Computed values

palladium phosphide (PdP$_2$) (space group #15) by r2SCAN => root-mean-square displacement of Pd along one axis at 0 K 0.034 angstrom, root-mean-square displacement of P along one axis at 0 K 0.044 angstrom
lanthanum fluoride (LaF$_3$) (space group #62) by HSE06 => calculated band-gap energy 9.74 eV; vs experiment: LaF3 (P-3c1): band gap 10.0 eV (approximate)
polar orthorhombic HfO$_2$ (space group #29), Mg dopant on a Hf site adjacent to a Ta dopant on a Hf site by PBE0 (remark: the host may rearrange around Mg_Hf–Ta_Hf(+1); the host may rearrange around Mg_Hf(0)) => E$_b$ (energy cost of separating the pair) for Mg$_{Hf}^{0}$ + Ta$_{Hf}^{+1}$ -> (Mg$_{Hf}$-Ta$_{Hf}$)$^{+1}$ 0.67 eV
Mo2VC (space group P63/mmc) by PBEsol (remark: without LO-TO splitting) => highest phonon wavenumber at q = 0 (without LO–TO splitting) 684 cm-1
monolayer CaI$_2$ stacked on monolayer MoSi$_2$N$_4$ by r2SCAN+rVV10 => interlayer adhesion energy 12.5 meV/Å^2, interfacial distance 3.56 angstrom, interface dipole potential step 0.0283 eV
Cr2Se3 (space group P-31c) by r2SCAN => EFG tensor eigenvalue V$_{zz}$ for Se 7.56 ×10²¹ V/m², EFG asymmetry parameter η at the Se site 0.22
ordered Ba$_{0.5}$Sr$_{0.5}$Sc$_2$O$_4$ (space group #162) by rigid-ion Morse (force field) => atomic volume 17.4 A^3/atom
Ca5Zn4 (space group C2/m), (001) surface, ending in half a plane of Ca over CaZn by r2SCAN => average surface stress (f$_{xx}$ + f$_{yy}$)/2 (positive in tension) 0.7 N/m
Sr$_2$Zn$_2$Al intermetallic (space group #71) by HSE12s => electronic DOS in a window of about ±0.2 eV centered on the Fermi energy 0.551 states/eV per atom
CaGaMnO$_5$Sr (space group #5) by r2SCAN+U => elastic constant C$_{46}$ 1.3 GPa
C16H16N4OS (space group P-1) by r2SCAN+rVV10 => effective electron mass at 4° to the a direction 3.6 m0, electron effective mass at 6° from the b axis 5.7 m0, electron mass 5° off the ab-plane normal 45 m0
bismuth tungsten oxide (Bi$_2$W$_2$O$_9$) (space group #60), (010) slab, outermost layer 2 O, subsurface 4 O, from the bulk band edges by HSE06 => E$_{vac}$ − E$_{CBM}$ 4.47 eV
strontium palladium arsenide (Sr$_2$Pd$_6$As) (space group #12) by r2SCAN => EFG tensor eigenvalue V$_{zz}$ for Sr 1.25 ×10²¹ V/m², EFG asymmetry parameter η at the Sr site 0.23, absolute value of the nuclear quadrupole coupling constant of strontium 9.23 MHz, highest nuclear quadrupole resonance frequency of strontium 1.53 MHz, EFG tensor eigenvalue V$_{zz}$ for As -5.24 ×10²¹ V/m², EFG asymmetry parameter η at the As site 0.65
Pb4SnS5 (space group C2/m), (110) surface, 7.8 Å film by HISS+SOC => calculated band-gap energy 1.76 eV; vs experiment: bulk Pb0.8Sn0.2S (alloy, Pnma): band gap 1.22 eV (295 K, diffuse reflectance)
Ca$_4$O$_{20}$Si$_4$SnTi$_3$ (space group #2) by r2SCAN => d$_{NN}$(Si–O) 1.63 angstrom, d$_{NN}$(Ti–O) 1.85 angstrom, d$_{NN}$(Sn–O) 1.97 angstrom, d$_{NN}$(Ca–O) 2.24 angstrom
B$_3$BiS$_6$ (space group #1) by r2SCAN => E above hull 92 meV atom⁻¹, crystal binding energy relative to isolated atoms 4.25 eV/atom, crystal density 4.11 g/cm³, formation energy per atom including spin-orbit coupling -0.366 eV/atom
cesium iron selenide (Cs$_2$FeSe$_2$) (space group #72) by PBEsol => lowest zone-center optical phonon frequency (negative if imaginary) 39.53 cm-1
hafnium boride (Hf$_2$B) (space group #12) by r2SCAN => crystal density 12.58 g/cm³, energy relative to the most stable decomposition products 22 meV atom⁻¹, crystal binding energy relative to isolated atoms 6.82 eV/atom, DOS at E$_F$ 0.42 per eV per atom
V0.75Pd0.25F3 (space group C2/c), random alloy by r2SCAN+U => mean first-shell distance R for V–F pairs 1.92 angstrom, mean first-shell distance R for Pd–F pairs 2.12 angstrom
SrLaMnO4 (space group I4mm) by r2SCAN+U => μ$_{0M}$ 0.49 T, spin polarization at the Fermi level 100 %
BiSc5Te4 (space group Immm) by r2SCAN+rVV10 => bulk modulus 69 GPa
neptunium manganese silicide (NpMn$_2$Si$_2$) (space group #139) by r2SCAN => G-modulus 77.0 GPa, elastic modulus (E) 178 GPa, Poisson's ratio 0.16, crystal density 7.89 g/cm³, bulk modulus (K) 86.2 GPa, universal anisotropy index (5G_V/G$_R$ + K$_V$/K$_R$ − 6) 0.22
tin niobium telluride (SnNbTe$_2$) (space group #187) by r2SCAN+rVV10 => EFG tensor eigenvalue V$_{zz}$ for Te 2.38 ×10²¹ V/m², EFG asymmetry parameter η at the Te site 0.00
Cs4CrS4 (space group P42/nmc) by r2SCAN+rVV10 => electron effective mass 5.70 m0